Computed values

| Formula | Symmetry | System | Method | Remark | E_form [eV atom⁻¹] | expt. |
|---|---|---|---|---|---|---|
| Ti1−xZrx (x = 0.75) | No. 194 | substitutionally disordered alloy | r2SCAN | - | 0.1 | - |
| Lu2CS | No. 194 | - | HSE06 | - | -1.5 | - |
| Sc2NbSb | No. 123 | - | r2SCAN | - | -0.4 | - |
| Hf3Rh2PdGaAl2 | No. 38 | - | PET-MAD-S 1.6 (machine-learned potential) | - | -0.9 | - |
| ordered NiHf0.5Zr0.5S3 | No. 160 | - | r²SCAN+rVV10 | - | -1.2 | - |
| ZnIrSbO6 | No. 102 | - | r2SCAN | - | -1.3 | - |
| Co3S4 | No. 227 | - | optB88-vdW | - | -0.5 | formation enthalpy = -360 kJ/mol (298 K, thermochemical tables) |
| Ti3BC3 | No. 123 | - | PET-OMAD-S (machine-learned potential) | - | -0.8 | - |
| Mo3O8(NO3)2 | No. 44 | - | rev-vdW-DF2 | - | -1.4 | - |
| Ta4Pt5Zn | No. 123 | - | r²SCAN+SOC | doubtful: it includes the strain energy of another functional's geometry | -0.7 | - |
| Sc4PCl6 | No. 55 | - | r²SCAN+rVV10 | - | -2.2 | - |
| Zr2Ti2C3 | No. 12 | - | r2SCAN | - | -0.9 | - |
| TaMnCoAl | No. 216 | - | r2SCAN | - | -0.3 | - |
| ordered AgIn0.5Ga0.5SeS | No. 5 | - | r²SCAN+rVV10 | - | -0.5 | - |
| Sr2MgGa | No. 225 | - | r2SCAN | - | -0.2 | - |
| LaIr2Al2 | No. 129 | - | r2SCAN | - | -1.0 | - |
| BaLaPd2As2 | No. 164 | - | r2SCAN | - | -1.3 | - |
| Sr3Cu3Zn2 | No. 63 | - | r2SCAN | - | -0.1 | - |
| NaGeWO5 | C2/c | - | r²SCAN+U | - | -2.1 | - |
| Sc4RhZnGa2 | R-3m | - | r2SCAN | - | -0.7 | - |
| IrAlO4 | No. 109 | - | r2SCAN | - | -1.9 | - |
| NiGa15Si8Te8 | No. 5 | - | r²SCAN+rVV10 | - | -0.1 | - |
| CaMo2O4 | No. 141 | - | r²SCAN+U | - | -2.4 | - |
| W2IrNi | No. 25 | - | SOGGA11 | - | -0.1 | - |